DFT results

With DFT-HSE06, we obtain for electrons in Tb2MgGe2 (space group P4/mbm) a Seebeck coefficient at 600 K and a carrier concentration of 1e+18 cm⁻³ of 4 uV/K, a Seebeck coefficient at 600 K and a carrier concentration of 1e+19 cm⁻³ of 4 uV/K, a Seebeck coefficient at 600 K and a carrier concentration of 1e+20 cm⁻³ of 4 uV/K and a Seebeck coefficient at 600 K and a carrier concentration of 1e+21 cm⁻³ of 3 uV/K.
With HISS, we obtain for TaIrGe (space group F-43m) a calculated energy band gap of 1.93 eV. As measured, it has a band gap of 1.64 eV (cubic half-Heusler (LiAlSi-type), ceramic, 300 K, UV-vis diffuse reflectance).
Calculations on Ca2LaSbN (space group P4/mmm) with DFT-r2SCAN (remark: metallic, and in good metals electrons carry most of the heat) yield a Pugh's ductility index (B/G) of 1.50, a longitudinal speed of sound of 5.13 km s⁻¹, a speed of sound (transverse waves) of 3.05 km s⁻¹, a mean acoustic wave velocity of 3.37 km s⁻¹, a Debye temperature of 348 K and a minimum phonon thermal conductivity of 0.75 W/(m·K).
Calculations on C11H8CdClN3S (space group P-1) with DFT-HSE06 yield a calculated direct gap Eg^dir of 3.69 eV and a calculated energy gap including spin-orbit interaction of 3.59 eV.
Calculations on orthorhombic BeSiN2(010) covered by hexagonal AlN(10-10) with r2SCAN+rVV10 yield a work of separation of 2.58 J/m², a shortest interatomic distance across the interface of 1.80 Å and a potential step due to the interface dipole of -0.859 eV.
With r2SCAN+rVV10, we obtain for non-crystalline Ge0.63Ta0.32Ti0.05O2.16 (remark: a learned potential made the glass) a density (d) of 5.047 g/cm^3, an elastic modulus (E) of 63.763 GPa, a mean cationic coordination number ⟨CN⟩ of 4.598, a mean nearest-neighbour bond distance of 1.830 Å and a ΔEf of -2.243 eV/atom.
With PET-OMat-S+D3(BJ) (machine-learned potential), we obtain for gallium(III) arsenide (GaAs) (uniaxially strained by +1.2% along [111]) (remark: without LO-TO splitting) a highest optical phonon frequency at Γ of 262 cm^-1. Measurements on unstrained GaAs (F-43m) find a highest zone-centre phonon of 269 cm⁻¹ (far-infrared ellipsometry).
With r2SCAN+U, we obtain for Ba3Mn2V4O14F2 (space group C2/m) a Pugh's ductility index (B/G) of 1.90, a longitudinal speed of sound of 4.67 km s⁻¹, a speed of sound (transverse waves) of 2.60 km s⁻¹, a mean acoustic wave velocity of 2.90 km s⁻¹, a Debye temperature of 353 K and a minimum phonon thermal conductivity of 0.92 W/(m·K).